First-principles data

YTiC2 [P63/mmc] / r2SCAN meta-GGA / volume: 12.9 Å³/atom
Ca2TiO4 [P4122], +1% uniaxial strain along [001] / GGA-PBEsol / volume: 13.4 Å³/atom
Mg3HgTe4 [P-43m], under an applied pressure of 4 GPa / PET-OMat-S (machine-learned potential) / volume: 31.9 Å³/atom
Sr7Sn10As12 [P-1] / r²SCAN+rVV10 / volume: 28.0 Å³/atom
AgAu2Sn [Cmc21] / HISS+SOC / volume: 19.5 Å³/atom
LaSn [Pm-3m] / WC / volume: 30.2 Å³/atom
TlPb8O4Br9 [P4/n] / r²SCAN+rVV10 / volume: 28.1 Å³/atom
MnVSe4 [P2/m] / r²SCAN+rVV10 / volume: 20.8 Å³/atom
LaCuO3 [R-3c], +1% biaxial strain in the (0001) plane / vdW-DF-cx / volume: 11.6 Å³/atom; vs observed: unstrained LaCuO3 (R-3c): volume = 11.54 Å³/atom (diffraction)
Pt4SSe4Te3 [Pm] / r²SCAN+D3(BJ) / volume: 21.9 Å³/atom
Si2H4O2SSe [Pc] / rVV10 / volume: 14.8 Å³/atom
Fr8Br4Cl3 [C2/m] / r²SCAN+rVV10 / volume: 50.8 Å³/atom
Zr3In [P63/mmc] / MS1 / volume: 22.3 Å³/atom; vs observed: Zr3In (Pm-3m): volume = 22.18 Å³/atom (diffraction)
LiTaSe3 [R3c] / GGA-PBEsol / volume: 21.3 Å³/atom
Sm2UN4 [Pbam] / r2SCAN meta-GGA / volume: 14.9 Å³/atom
Ba2CdBiAs [Cmc21] / GGA-PBEsol / volume: 34.7 Å³/atom